Ba3MgTe2F4 (I-4m2)
functional: r²SCAN
D_calc: 4.94 g/cm³
energy above the lowest-energy combination of other phases: 109 meV per atom
cohesive energy per atom: 4.74 eV atom⁻¹

UNi5 (P6/mmm), no spin
functional: r²SCAN
ΔE_f: -0.2 eV atom⁻¹
experiment: UNi5 (F-43m): formation enthalpy -237.2 kJ/mol (295 K, solution calorimetry in liquid aluminium)

YInS2 (P-3m1)
functional: optB86b-vdW
V/N: 26 A^3/atom

Ti5VSb2 (P-4m2)
functional: GGA-PBEsol
theoretical bandgap: 0.0 eV

L10 MnIr (P4/mmm), double counting: fixed, kelvin: 600
functional: PBEsol+DMFT at 600 K with a fixed double counting
relative DMFT spectral weight of the magnetic ions at the poorer gap edge (taken as 0 for no gap or a gap set by a wide band): 0.0 %

RbAuSe (Cmcm)
functional: r²SCAN+rVV10
D_calc: 6.40 g/cm³
energy above the lowest-energy combination of other phases: -43 meV per atom
cohesive energy per atom: 3.26 eV atom⁻¹

ordered Sc0.25Al0.75N (P3m1)
functional: GGA-PBEsol
V/N: 11 A^3/atom

Co5S8 (F-43m)
functional: r²SCAN
magnetic moment per atom: 0.1 μB per atom

baddeleyite-type TaNO, under uniaxial strain of +1% in the [100] direction
functional: GGA-PBE
remark: doubtful
hole effective mass (harmonic mean over directions): 1.173 m_e

ZnTa2O6 (P42/mnm)
functional: r²SCAN+D4
theoretical min. direct gap: 3.46 eV
experiment: ZnTa2O6 (Pbcn): band gap 4.36 eV

Th2RhAuSn2 (P63mc)
functional: r²SCAN
ΔE_f: -0.8 eV atom⁻¹

Ca2VO4 (Pnma)
functional: r²SCAN+U
V/N: 15 A^3/atom

ZnGaTeCl3 (C2/m)
functional: r²SCAN+rVV10
static dielectric constant ε_0: 7

BaCdO2 (Cmcm)
functional: r²SCAN
D_calc: 5.78 g/cm³
energy above the lowest-energy combination of other phases: 144 meV per atom
cohesive energy per atom: 4.11 eV atom⁻¹

ordered Ga0.5Al0.5Sb (R3m)
functional: HSE
theoretical bandgap: 1.0 eV

Os2B3 (Cmcm)
functional: r²SCAN
D_calc: 14.59 g/cm³
energy above the lowest-energy combination of other phases: 682 meV per atom
cohesive energy per atom: 6.55 eV atom⁻¹
Fermi-level density of states: 0.41 per eV per atom
experiment: Os2B3 (hexagonal, P63/mmc): density 14.48 g/cm³ (theoretical density from lattice)